{"formula": "Ba(N3)2 (barium azide)", "sg": "P2_1/m, #11", "xc": "r2SCAN + SOC", "valence spin splitting [meV]": 0.00, "valence spin splitting coefficient α [eV Å]": 0.00, "conduction spin splitting [meV]": 0.00, "conduction spin splitting coefficient α [eV Å]": 0.00}
{"formula": "PrTlTe2", "sg": "R-3m, #166", "case": "hole carriers", "xc": "hybrid DFT (HSE06)", "Seebeck coefficient at 600 K (doping 1e+18 per cm³) [μV/K]": 382, "Seebeck coefficient at 600 K (doping 1e+19 per cm³) [μV/K]": 196, "Seebeck coefficient at 600 K (doping 1e+20 per cm³) [μV/K]": 69}
{"formula": "CS14", "sg": "R-3m", "case": "at 1.5 GPa", "xc": "r2SCAN+D3(BJ)", "volume [Å³ per atom]": 23.2, "expt.": "CS14 (R-3m) at ambient pressure: volume 25.30 Å³/atom (diffraction)"}
{"formula": "BiCa4Te2I", "sg": "I4/mmm, #139", "xc": "r2SCAN + SOC", "valence spin splitting [meV]": 0.00, "valence spin splitting coefficient α [eV Å]": 0.00, "conduction spin splitting [meV]": 0.00, "conduction spin splitting coefficient α [eV Å]": 0.00}